First-principles data

Crystal & Space group & experiment & Functional & Remark & Calculated VBM–CBM gap [eV] \\
\hline
WC-type niobium nitride & - & NbN (Fm-3m): band gap 0 eV (a metal, no gap) & mBEEF & - & 0.00 \\
Al$_{2}$Cr$_{3}$V & P4mm & - & HSE & - & 0.00 \\
AgSbSe & C2/m & - & HSE & doubtful & 0.29 \\
Ge$_{2}$La$_{2}$Ru & C2/m & - & HSE & - & 0.00 \\
cubic copper oxyselenite & - & band gap 2.5 eV (cubic chiral, single crystal, 15 K, spectroscopic ellipsometry) & HSE & - & 3.64 \\
CdCuS$_{3}$Sc & Cm & - & HSE & - & 2.54 \\
Al$_{2}$Co$_{3}$Ni & Cm & - & HISS & - & 0.00 \\
Ba$_{2}$NiO$_{6}$Pt & P3m1 & - & PBEsol+DMFT & - & 0.64 \\
In$_{2}$SnTe$_{4}$U & P2/m & - & HSE & - & 0.00 \\
Al2SiO5 & Cmcm & Al2SiO5 (Pnma): band gap 9.1 eV (single crystal, XPS valence edge plus core-level electron energy loss onset) & DD-PBE0 & - & 9.34 \\
CuScSnSe3 & Pnma & - & HSE & - & 2.02 \\
CGe$_{2}$Ta$_{4}$ & Pbam & - & r²SCAN & - & 0.00 \\
CaHf$_{2}$O$_{6}$Sr & Cmcm & - & r²SCAN & - & 4.63 \\
AgCl$_{6}$LiSn & P$\bar{3}$1c & - & HSE & - & 2.96 \\
InPbPt & P4/nmm & - & r²SCAN-L & - & 0.00 \\
Sc3IrPt2 & C2/m & - & BEEF-vdW & - & 0.00 \\